Simulation summary

hexagonal Cu3Ru2Y (P6/mmm)
functional: r2SCAN
volume: 15.2 Å³/atom

tetragonal CeCoGe3 (I4mm)
functional: r2SCAN
largest atomic moment: 0.88 μB
magnetisation: 0.00 T
size of the spin polarisation at Fermi level: 0.00 %
lead of parallel spins over the best other order: -7 meV per magnetic atom
measured: saturation moment per atom = 0.086 μB (single crystal, in a saturating field, along c, magnetization)

orthorhombic BFeMo (Pnma)
functional: r2SCAN
shear modulus: 166 GPa
Young's modulus: 412 GPa
Poisson ratio: 0.24
density: 8.57 g/cm³
hydrostatic bulk modulus: 263 GPa
universal anisotropy index: 0.35

triclinic MgO10V4 (P-1)
functional: r²SCAN+U
electron mass (at 19° from c): 1.6 m_e
electron mass (at 19° from the normal to the ac plane): 7.5 m_e
electron mass (at 5° from the normal to the bc plane): 21 m_e

ScZr6In (P4/mmm), (100) surface, ending in 4 Zr over ScZr2In
functional: r2SCAN
work function: 3.79 eV

GeSi64 (P-43m), (111) surface, ending in 16 Si over Si
functional: r2SCAN
work function: 4.98 eV

Mg3(BO3)F3 (P63/m), holes
functional: r²SCAN+SOC
remark: The holes are so heavy that they may hop rather than move in bands, which the calculation assumes
highest power factor over relaxation time (300 K): 4.9 ×10¹⁰ W/(m K² s)
highest power factor over relaxation time (600 K): 6.1 ×10¹⁰ W/(m K² s)
highest power factor over relaxation time (900 K): 8.2 ×10¹⁰ W/(m K² s)

orthorhombic Al3W (Pmm2)
functional: PBEsol
volume: 15.1 Å³/atom

triclinic Nb8O56P15 (P1)
functional: r2SCAN
other spins edge below the valence band top: 2.39 eV
other spins edge above the conduction band bottom: 0.04 eV

SrCa4S5 (C2/m), (010) surface, 8.1 Å film
functional: PET-MAD-S 1.6+D3(BJ) (machine-learned potential)
surface energy: 1.13 J/m2

Ag (001) bonded to TiAl-terminated Ti3AlN (001)
functional: r²SCAN+rVV10
work of separation: 2.40 J/m²
work of adhesion (at most twice the metal's surface energy): 2.40 J/m²
contact angle: 31 degrees
spacing: 2.26 Å

film of hexagonal AlN (10-10) on trigonal MgAl2C2 (10-11)
functional: r²SCAN+rVV10
work of separation: 1.48 J/m²
shortest distance across: 1.93 Å
interface dipole: 0.0280 eV